DFT results

## C20H26O16Zn2 in P-1, triclinic
r²SCAN with spin–orbit coupling results
valence spin splitting: 0.00 meV
valence spin splitting coefficient α: 0.00 eV Å
conduction spin splitting: 0.00 meV
conduction spin splitting coefficient α: 0.00 eV Å

## Ba4SrBr10 in I4/m
HSE06 results
calculated least direct gap: 5.74 eV
calculated band gap with spin-orbit coupling: 5.66 eV

## Ca3Cu2Au4 in C2/m, monoclinic
r²SCAN results
bulk modulus: 70 GPa

## Y6AgGa5 in Cmmm, orthorhombic
r²SCAN results
elastic constant (C11): 131 GPa
elastic constant (C12): 26.5 GPa
elastic constant (C13): 56.9 GPa
elastic constant (C22): 130 GPa
elastic constant (C23): 55.2 GPa
elastic constant (C33): 102 GPa

## S2Cl2 in Fdd2
r²SCAN+rVV10 results
energy above hull: 0.0 meV/atom
cohesive energy: 2.46 eV/atom
density: 2.12 g/cm³

## B1 SiC
r²SCAN results
volume: 8.2 Å³/atom
experiment: SiC (R3m): volume 10.36 Å³/atom (diffraction)

## Ni6RhPt in P4/mmm, tetragonal
r²SCAN results
plasma frequency: 6.15 eV
rms Fermi velocity: 3.81 ×10⁵ m/s
resistivity times mean free path: 6.57 ×10⁻¹⁶ Ω m²
lowest plasma frequency: 6.09 eV
highest plasma frequency: 6.18 eV
resistivity times mean free path along best axis: 6.36 ×10⁻¹⁶ Ω m²

## VIr2Te6 in C2/m
PBEsol results
net magnetic moment: 0.14 μB/atom

## BaNi2Ga in R-3m, rhombohedral
r²SCAN results
width of hyperbolic range: 0.00 eV
mean interband ε2 from 800 to 2500 nm: 21

## Ge3Te4 in R-3m, rhombohedral
Boltzmann equation in r²SCAN+rVV10 results
remark: without scattering by electrons; metallic, and in good metals electrons carry most of the heat; the lattice part leaves out scattering by electrons, so may be too high
electronic thermal conductivity by Wiedemann Franz at 300 K (r2SCAN): 10.00 W/(m K)
lattice thermal conductivity in r2SCAN with dispersion forces at 300 K in the worst direction: 0.567 W/(m K)

## BiIn3Te2 in I4/mmm, tetragonal
PBEsol with spin–orbit coupling results
plasma energy: 5.5 eV
root mean square Fermi speed: 0.96 ×10⁶ m/s
states of both spins at Fermi level: 0.37 per eV per atom
electron phonon coupling lambda: 0.60
transport electron phonon coupling: 0.63
phonon energy below which half of the transport coupling lies: 8.7 meV

## MoP2 in Cmc21, F substituting for P (5-fold site), 1 in 24
r²SCAN results
lattice constant a: 3.161 Å
lattice constant b: 11.19 Å
lattice constant c: 5.013 Å
mean distance from the doped site to its nearest neighbour: 2.193 Å
change in volume per atom: 0.088 %

## ZnB12C2 in Imma, orthorhombic
r²SCAN results
density: 3.36 g/cm³
energy above competing phases: 71 meV/atom
cohesive energy: 6.09 eV/atom

## Nb5Al2C3 in R-3m, rhombohedral
r²SCAN results
states at the Fermi level: 0.29 per eV per atom

## Mg3V5O4(BO3)4 in P1
r²SCAN+U results
elastic constant (C11): 228 GPa
elastic constant (C12): 97.2 GPa
elastic constant (C13): 89.5 GPa
elastic constant (C22): 288 GPa
elastic constant (C23): 110 GPa
elastic constant (C33): 343 GPa

## CsAmCdPo3 in Cmcm, orthorhombic
r²SCAN+rVV10 results
states at the Fermi level per eV per atom of its element (Am 6d): 0.073
states at the Fermi level per eV per atom of its element (Am 5f): 1.49
states at the Fermi level per eV per atom of its element (Cd 4d): 0.007
states at the Fermi level per eV per atom of its element (Po 6p): 0.32

## Sr2Rh3IrGe4 in P-4m2, tetragonal
r²SCAN results
resistivity times mean free path along worst axis: 25.2 ×10⁻¹⁶ Ω m²

## BaIrZn2Al in P4/mmm, tetragonal
r²SCAN results
mean interband ε2 from 800 to 2500 nm: 3.6

## TaNbC2 in P-6m2, at 20 GPa
SCAN results
volume: 10.4 Å³/atom

## Mn7P4 in P-6m2, neutral C interstitial, 33-atom cell, P-rich
HSE06 results
remark: doubtful: it includes the strain energy of another functional's geometry
formation energy: 3.51 eV

## Ti2Co3Si in P63/mmc, hexagonal
optB86b-vdW results
remark: doubtful: it includes the strain energy of another functional's geometry
formation energy: -0.63 eV/atom

## IrNi in Pmmn, orthorhombic
PBEsol results
calculated band gap: 0.00 eV

## Ir3Sn4 in R-3m, rhombohedral
r²SCAN results
states at the Fermi level: 0.38 per eV per atom

## HfCr2Ga4 in I4/mmm, tetragonal
r²SCAN results
states at the Fermi level: 0.24 per eV per atom